Within r2SCAN, monoclinic gadolinium tin oxide Gd₈Sn₃O₈ (C2/m, No. 12) (remark: has imaginary modes) is found to have a largest imaginary phonon frequency of -31 1/cm. Within r2SCAN, orthorhombic MoNi₂Pt intermetallic (Pnma, No. 62) is found to have a DOS at E_F with SOC of 0.75 per eV per atom. monoclinic Ag₇Au₅ intermetallic (C2/m, No. 12) was studied in r2SCAN, where its bare conduction-electron plasma energy E_p equals 7.65 eV, its minimum unscreened plasma energy over polarizations equals 7.42 eV, its plasmonic FOM (−Re ε/Im ε) at 633 nm equals 6.3, its solar absorptance of an opaque sample equals 15 %, its light transmittance τ_v of a 10 nm layer equals 59 % and its hyperbolic bandwidth equals 0.00 eV. Within HSE06+SOC, electron carriers in monoclinic Zn₂InAsO₆ (C2/c, No. 15) is found to have a S (900 K, doping 1e+18 cm⁻³) of -465 uV/K, a S (900 K, doping 1e+19 cm⁻³) of -271 uV/K and a S (900 K, doping 1e+20 cm⁻³) of -106 uV/K. ScNbO4 (C2/m) was studied in LDA, where its calculated smallest direct gap equals 3.661 eV. When ScNbO4 (P2/c) is measured, the optical gap is 4.8 eV (from a fit with excitons, not a Tauc plot, at room temperature, by diffuse reflectance, on a powder). Within PBEsol, tetragonal calcium gold silver germanide CaAuAgGe₂ (I4̄m2, No. 119) is found to have a ΔH_f of -0.4 eV atom⁻¹. hexagonal Mg₃Ru₂PtSn₃ intermetallic (P6̄2m, No. 189) was studied in r2SCAN, where its number of electrons in occupied 5p states per Sn atom equals 3.0 and its centroid of the occupied Sn 5p PDOS (E_F = 0) equals -3.45 eV. Within r2SCAN, SrCoAl2 (Cmcm) is found to have a ⟨q_Bader⟩(Sr) of 1.30 e, a ⟨q_Bader⟩(Co) of -2.92 e and a ⟨q_Bader⟩(Al) of 0.81 e.